Computed values

Compound	Symmetry	System	Theory	Result	measured
hexagonal LiIr	#187	-	PET-OMAD-S (machine-learned potential)	wavenumber of the lowest-lying optical phonon at the Brillouin zone centre (negative if imaginary) 189.9 cm-1; mean linear expansion coefficient α at room temperature 12.27 ppm/K; basal-plane linear expansion coefficient α_⊥ at room temperature 5.545 ppm/K; linear thermal expansion coefficient parallel to the c axis at room temperature 25.71 ppm/K; heat-capacity-weighted average of the mode Grüneisen parameters at room temperature 1.791; heat capacity at constant pressure (300 K) 44.20 J/(mol K)	-
tetragonal LiLuO₂	#141	-	PBEsol	wavenumber of the lowest-lying optical phonon at the Brillouin zone centre (negative if imaginary) 119.8 cm-1; mean linear expansion coefficient α at room temperature 8.882 ppm/K; heat-capacity-weighted average of the mode Grüneisen parameters at room temperature 0.788; heat capacity at constant pressure (300 K) 82.84 J/(mol K); entropy (298.15 K) 90.92 J/(mol K)	-
tetragonal ordered Zn₀.₅Cd₀.₅Se	#115	-	PET-OMAD-S (machine-learned potential)	mean linear expansion coefficient α at room temperature 6.772 ppm/K; heat-capacity-weighted average of the mode Grüneisen parameters at room temperature 0.722; heat capacity at constant pressure (300 K) 47.98 J/(mol K); entropy (298.15 K) 79.16 J/(mol K)	-
tetragonal Cs₅At₄Cl	#123	element: Cl	r2SCAN+rVV10, harmonic, at constant volume	r2SCAN harmonic phonon heat capacity at 298 K 248 J/(mol K)	-
KNaSe	Pnma	element: K	a learned potential, harmonic, on a structure that the potential relaxed and DFT didn't	upper edge divided by lower edge of the lowest-frequency gap in the phonon spectrum computed with a machine-learning force field (1 without a gap) 1; E_ZP (ML potential) 23.6 meV/atom; vibrational contribution to the entropy at T = 298 K (ML potential) 118.5 J/(mol K); K-projected average phonon frequency ⟨ω⟩ (ML potential) 111 cm-1; MLIP-predicted per-axis RMS thermal displacement of K atoms at 298 K 0.147 angstrom	-
AlB2-type TiB₂	-	7.5 GPa	PET-OMAD-S (machine-learned potential)	entropy (298.15 K) 26.259 J/(mol K)	TiB2 (P6/mmm) at ambient pressure: standard entropy 28.5 J/(mol K) (298.15 K)
omega-phase Ti	-	-	PET-OMAD-S (machine-learned potential)	entropy (298.15 K) 30.18 J/(mol K)	Ti (P63/mmc): standard entropy 30.72 J/(mol K) (298 K)
tetragonal NbRu₂Al	#123	-	PET-OMAD-S (machine-learned potential)	wavenumber of the lowest-lying optical phonon at the Brillouin zone centre (negative if imaginary) 161.5 cm-1; mean linear expansion coefficient α at room temperature 6.807 ppm/K; basal-plane linear expansion coefficient α_⊥ at room temperature 6.048 ppm/K; linear thermal expansion coefficient parallel to the c axis at room temperature 8.326 ppm/K; heat-capacity-weighted average of the mode Grüneisen parameters at room temperature 1.728; heat capacity at constant pressure (300 K) 91.76 J/(mol K)	-
AgAl	I41/amd	-	PET-OMAD-S (machine-learned potential)	entropy (298.15 K) 72.52 J/(mol K)	-
orthorhombic CsCuO	#63	-	r2SCAN+rVV10, harmonic	max. phonon freq. (r2SCAN) 657 cm-1; largest imaginary phonon frequency (r2SCAN, given as negative, 0 if none) 0 cm-1; lowest ω_opt(Γ) (r2SCAN+vdW, negative if imaginary) 45 cm-1; r2SCAN harmonic phonon heat capacity at 298 K 65.7 J/(mol K); average vibrational frequency of Cs (r2SCAN) 59 cm-1; one-dimensional root-mean-square displacement of cesium at 298 K from dispersion-corrected r2SCAN 0.185 angstrom	-
orthorhombic B₃SbAs₂	#44	-	PBEsol	mean linear expansion coefficient α at room temperature 4.186 ppm/K; heat-capacity-weighted average of the mode Grüneisen parameters at room temperature 0.812; heat capacity at constant pressure (300 K) 106.68 J/(mol K); entropy (298.15 K) 104.34 J/(mol K)	-
cubic Ru₂CdTe	#225	element: Te	r2SCAN, harmonic	ω_upper/ω_lower of the lowest phonon gap (r2SCAN, 1 if none) 1.09; zero-point energy (r2SCAN) 25.2 meV/atom; lattice vibrational entropy (r2SCAN, T = 298 K) 149.6 J/(mol K); r2SCAN harmonic phonon heat capacity at 298 K 96.0 J/(mol K); average vibrational frequency of Te (r2SCAN) 122 cm-1; RMS displacement of Te along one axis at 298 K (r2SCAN) 0.072 angstrom	-
layered antiperovskite Li₇O₂Br₃	#139	-	r2SCAN, harmonic	ω_upper/ω_lower of the lowest phonon gap (r2SCAN, 1 if none) 1.08; zero-point energy (r2SCAN) 51.1 meV/atom; lattice vibrational entropy (r2SCAN, T = 298 K) 298 J/(mol K)	-
hexagonal CrSi₂	#181	-	PET-OMAD-S (machine-learned potential)	wavenumber of the lowest-lying optical phonon at the Brillouin zone centre (negative if imaginary) 192.0 cm-1; mean linear expansion coefficient α at room temperature 7.837 ppm/K; basal-plane linear expansion coefficient α_⊥ at room temperature 9.008 ppm/K; linear thermal expansion coefficient parallel to the c axis at room temperature 5.495 ppm/K; heat-capacity-weighted average of the mode Grüneisen parameters at room temperature 1.620; heat capacity at constant pressure (300 K) 61.95 J/(mol K)	linear thermal expansion coefficient 13 10⁻⁶/K (hexagonal), linear thermal expansion coefficient 14.58 10⁻⁶/K (in the basal plane, 295 to 800 K, powder X-ray diffraction), linear thermal expansion coefficient 7.51 10⁻⁶/K (along c, 295 to 800 K, powder X-ray diffraction), Grüneisen parameter 2 (295 K, approximate), heat capacity 63.58 J/(mol K) (298.15 K)
CsAg2F7	C2/c	-	PBEsol, harmonic, at constant volume	harmonic lattice specific heat at 298 K computed with the PBEsol functional 216 J/(mol K)	-
hexagonal WAl₅	#182	-	PET-OMAD-S (machine-learned potential)	wavenumber of the lowest-lying optical phonon at the Brillouin zone centre (negative if imaginary) 114.2 cm-1; mean linear expansion coefficient α at room temperature 11.18 ppm/K; basal-plane linear expansion coefficient α_⊥ at room temperature 12.82 ppm/K; linear thermal expansion coefficient parallel to the c axis at room temperature 7.874 ppm/K; heat-capacity-weighted average of the mode Grüneisen parameters at room temperature 1.944; heat capacity at constant pressure (300 K) 134.82 J/(mol K)	-
wurtzite GaN	P63mc	-	PBEsol	mean linear expansion coefficient α at room temperature 3.734 ppm/K; heat-capacity-weighted average of the mode Grüneisen parameters at room temperature 0.813; heat capacity at constant pressure (300 K) 35.64 J/(mol K); entropy (298.15 K) 33.00 J/(mol K)	linear thermal expansion coefficient 5.59 10⁻⁶/K (hexagonal, used for in-plane mismatch), heat capacity 35.2 J/(mol K), standard entropy 36.5 J/(mol K) (powder, 298 K, heat-capacity calorimetry)
magnesite (MgCO3)	R-3c	-	PET-OMAD-S (machine-learned potential)	wavenumber of the lowest-lying optical phonon at the Brillouin zone centre (negative if imaginary) 212.1 cm-1; mean linear expansion coefficient α at room temperature 9.527 ppm/K; heat-capacity-weighted average of the mode Grüneisen parameters at room temperature 1.135; heat capacity at constant pressure (300 K) 76.30 J/(mol K); entropy (298.15 K) 65.25 J/(mol K)	linear thermal expansion coefficient 11 10⁻⁶/K (calcite type, mean, one-third of volume expansion), Grüneisen parameter 1.4 (magnesite, macroscopic thermodynamic value), heat capacity 75.52 J/(mol K) (298 K), standard entropy 65.7 J/(mol K) (magnesite, 298.15 K)
orthorhombic ZnSe	#36	-	PBEsol	mean linear expansion coefficient α at room temperature 6.786 ppm/K; heat-capacity-weighted average of the mode Grüneisen parameters at room temperature 0.755; heat capacity at constant pressure (300 K) 47.52 J/(mol K); entropy (298.15 K) 72.94 J/(mol K)	ZnSe (F-43m): linear thermal expansion coefficient 7.8 10⁻⁶/K (300 K, handbook value), Grüneisen parameter 0.75 (high-temperature value, thermal expansion), standard entropy 16.8 cal/(mol K) (298 K); ZnSe (sphalerite, F-43m): heat capacity 49 J/(mol K)
hcp Mg	#194	0.5 GPa	PET-OMAD-S (machine-learned potential)	entropy (298.15 K) 30.90 J/(mol K)	Mg (P63/mmc) at ambient pressure: standard entropy 32.7 J/(mol K) (298.15 K, evaluated compilation)
orthorhombic Na₂BeSi₃	#51	-	a learned potential, harmonic, on a structure that the potential relaxed and DFT didn't	upper edge divided by lower edge of the lowest-frequency gap in the phonon spectrum computed with a machine-learning force field (1 without a gap) 1.1; E_ZP (ML potential) 48.2 meV/atom; vibrational contribution to the entropy at T = 298 K (ML potential) 159.6 J/(mol K)	-
orthorhombic PtSnSe	#29	temperature: 300	self-consistent phonons (a learned potential corrected by r2SCAN, on DFT's structure as the potential relaxed it when warm)	SCPH phonon free energy at room temperature using a machine-learned potential corrected to r2SCAN -28.6 meV/atom; vibrational entropy at 300 K by SCPH in a potential corrected to r2SCAN 106.5 J/(mol K); dynamical stabilization temperature (SCPH, r2SCAN-corrected potential) 0.0 K; anharmonicity measure σ^A at room temperature without zero-point motion (SCPH, r2SCAN-corrected potential) 0.16	-
cubic BP	-	-	PET-OMAD-S (machine-learned potential)	mean linear expansion coefficient α at room temperature 2.803 ppm/K; heat-capacity-weighted average of the mode Grüneisen parameters at room temperature 0.618; heat capacity at constant pressure (300 K) 30.26 J/(mol K); entropy (298.15 K) 21.52 J/(mol K)	linear thermal expansion coefficient 3.65 10⁻⁶/K (zincblende), heat capacity 31.34 J/(mol K) (300 K, handbook value), standard entropy 27 J/(mol K)
SiGe	Imm2	-	PET-OMAD-S (machine-learned potential)	wavenumber of the lowest-lying optical phonon at the Brillouin zone centre (negative if imaginary) 94.94 cm-1; mean linear expansion coefficient α at room temperature 4.578 ppm/K; heat-capacity-weighted average of the mode Grüneisen parameters at room temperature 0.602; heat capacity at constant pressure (300 K) 43.56 J/(mol K); entropy (298.15 K) 54.16 J/(mol K)	-